DFT results

Formula, Space group, System, Theory, Remark, Result, observed
monoclinic Bi4FeS7(010), C2/m, "outermost layer Bi4FeS7, subsurface Bi4FeS7", r2SCAN meta-GGA, -, filled surface states above valence top 0.28 eV; tensile surface stress averaged over directions 0.1 N/m, -
orthorhombic ordered InP0.75Sb0.25, Amm2, -, DFT (PBEsol), -, bulk modulus 58 GPa, -
orthorhombic ordered Al0.25Ga0.75N, Amm2, on the lattice of AlIn3N4, N12, -, electron effective mass 0.12 m_e, -
low-temperature monoclinic BaBiO3(111), P21/c, "outermost layer 2 O, subsurface 2 O and O, from the bulk band edges", r2SCAN meta-GGA, -, surface electron affinity 4.46 eV, -
rhombohedral KCd2Ge2As3, R-3m, -, r2SCAN meta-GGA, -, density 5.005 g/cm³; mean distance to the nearest neighbour 2.777 Å; lattice constant a 4.619 Å; lattice constant c 34.15 Å; mean distance from the Ge site to its 3 nearest neighbours 2.737 Å, -
rhombohedral RbPt2Se3, R-3m, holes, r2SCAN + spin-orbit coupling, "The undoped crystal's own electrons and holes change the coefficient by 10 μV/K or more up to 10¹⁹ per cm³ at 900 K, and the second set's often at heavier doping and lower temperature too. Those values, of which some even have their sign reversed, hang on the gap, and on giving electrons and holes the same relaxation time. r2SCAN usually makes a gap too narrow. HSE06 gives these bands a gap of 1.53 eV", Seebeck coefficient at 900 K (doping 1e+18 per cm³) -71 μV/K; Seebeck coefficient at 900 K (doping 1e+19 per cm³) 533 μV/K; Seebeck coefficient at 900 K (doping 1e+20 per cm³) 364 μV/K; Seebeck coefficient at 900 K (doping 1e+21 per cm³) 174 μV/K, -
Ta71Ni18Ti11 metallic glass, -, -, r2SCAN meta-GGA, a learned potential made the glass, density 14.2 g/cm³, -
ScMg2Zr2, I4/mmm, -, r2SCAN meta-GGA, -, reflectance (450 nm) 58 %; reflectance (550 nm) 59 %; reflectance (633 nm) 61 %; reflectance (650 nm) 60 %, -
ZnSe, Fm-3m, +2% biaxial strain in the (001) plane, DFT-LDA, -, volume 18.1 Å³/atom, unstrained ZnSe (F-43m): volume = 22.55 Å³/atom (diffraction)
WC-type TaN, -, -1.2% biaxial strain in the (10-10) plane, revTPSS, -, density of states within about 0.2 eV of the Fermi level 0.028 states/eV per atom, -
tetragonal LaBiS, P4/nmm, -, r2SCAN meta-GGA, -, electron phonon coupling lambda 0.25; three lowest branches share of lambda 27 %; superconducting temperature 0.00 K; superconducting temperature anisotropic 0.00 K; Sommerfeld coefficient with phonon enhancement 1.1 mJ/(K² mol of formula units); states of both spins at Fermi level 0.13 per eV per atom, -
cadmium thiogallate (CdGa2S4), -, -, HSE06 hybrid DFT, -, calculated band gap 3.26 eV, band gap = 3.44 eV
a-Si0.89B0.11O0.176N1.179, -, -, r2SCAN meta-GGA, a learned potential made the glass, static dielectric constant 7.378, -
"cubic AlAs (111)A grown on cubic InP (111)B, coincidence cell 3", -, -, r2SCAN+rVV10, not checked against measurements, valence offset (film less substrate) -0.21 eV; conduction offset (film less substrate) 0.41 eV, -
cubic SrCaAgBi, F-43m, holes, HSE06 + spin-orbit coupling, -, "highest power factor over relaxation time (with a coefficient of at least 100 microvolt per K, 300 K) 19 ×10¹⁰ W/(m K² s)", -
diamond cubic Si, Fd-3m, Au_Si-Sb_Si complex, HSE06 hybrid DFT, -, binding energy (positive if they attract) (Fermi level at the valence band's top) 0.05 eV; binding energy (positive if they attract) (Fermi level at mid-gap) 0.51 eV; binding energy (positive if they attract) (Fermi level at the conduction band's bottom) 0.99 eV; binding energy (positive if they attract) (between neutral defects) 1.08 eV, -
monoclinic AgInW2O8, P2/c, W_In, r2SCAN with HSE06 band edges, -, unpaired electrons (charge +3) 0.00; unpaired electrons (charge +2) 1; unpaired electrons (charge +1) 2; unpaired electrons (charge 0) 3, -
hexagonal Be5Hf, P6/mmm, -, DFT-LDA, -, density of states within about 0.2 eV of the Fermi level 0.250 states/eV per atom, -
triclinic NbP2S6, P1, at 600 K, r2SCAN+rVV10, -, lattice thermal conductivity (a) 2.5 W/(m K); lattice thermal conductivity (b) 2.5 W/(m K); lattice thermal conductivity (c) 1.1 W/(m K), -
orthorhombic CsSm2CuSe4, Cmcm, -, r2SCAN meta-GGA, -, Frohlich mass (hole) 0.71 m_e; Frohlich mass (electron) 0.68 m_e, -
WGe2, I4/mmm, -1% uniaxial strain along [110], PET-MAD-S 1.6 (machine-learned potential), -, lowest optical phonon at the zone centre (negative if imaginary) 166.7 cm⁻¹, -
orthorhombic TiFe5B2, Immm, -, DFT (PBEsol), -, magnetic moment 1.10 μB/atom, -
trigonal Sr3STe2, P-3m1, -, PBEsol on HSE06 bands + spin-orbit coupling, -, electron mobility at 300 K (mean over directions) 57.05 cm²/(V s); electron mobility at 300 K (in the basal plane) 57.69 cm²/(V s); electron mobility at 300 K (along c) 55.77 cm²/(V s); hole mobility at 300 K (mean over directions) 40.76 cm²/(V s); hole mobility at 300 K (in the basal plane) 50.55 cm²/(V s); hole mobility at 300 K (along c) 21.20 cm²/(V s), -
K2Cu3Ge5O14, P-1, -, r2SCAN+U, -, volume 13.5 Å³/atom, -
Na4Ni(P2O7)F2, Imma, -, r2SCAN+U shifted to the HSE06 gap, -, refractive index at 589 nm (along a) 1.51; refractive index at 589 nm (along b) 1.52; refractive index at 589 nm (along c) 1.52, -
monoclinic KNa2TlBrCl3, Pm, -3% biaxial strain in the (001) plane, r2SCAN meta-GGA, without LO-TO splitting, highest zone-center phonon 189 cm-1, -
rhombohedral Cs2SrAs2O6, R-3m, -, HSE06 hybrid DFT, -, calculated band gap 5.06 eV, -
monoclinic InSbSe, Pm, "Vac_Se, site 1b at 0.08 0.5 0.81", HSE06 hybrid DFT, -, transition level above valence band (0/-1) 1.26 eV; transition level below conduction band (0/-1) 0.10 eV, -
Y2IrAg, Fm-3m, -, r2SCAN meta-GGA, -, "electrons per atom (filled shells, Y 4d) 2.1; band centre from the Fermi level (filled shells, Y 4d) -2.41 eV; electrons per atom (filled shells, Ir 5d) 8.1; band centre from the Fermi level (filled shells, Ir 5d) -2.44 eV; electrons per atom (filled shells, Ag 4d) 9.7; band centre from the Fermi level (filled shells, Ag 4d) -5.55 eV", -
Ca2MgIr2, Immm, -, r2SCAN meta-GGA, -, unscreened plasma energy of free electrons 4.17 eV; least unscreened plasma energy over polarisations 2.80 eV; lowest plasmon 7.29 eV; sunlight absorbed by an opaque piece 49 %; daylight through a 10 nm film 34 %; width of hyperbolic range 0.00 eV, -
monoclinic CuSnTeO6, C2/c, -, r2SCAN+U, -, largest spin moment within a sphere 0.76 μB; best other order less best altermagnet -0.6 meV per magnetic atom, -
hexagonal Ni6Si2B, P-62m, -, r2SCAN meta-GGA, -, percent change of axes for 1 percent of volume (a) 0.20; percent change of axes for 1 percent of volume (c) 0.59, -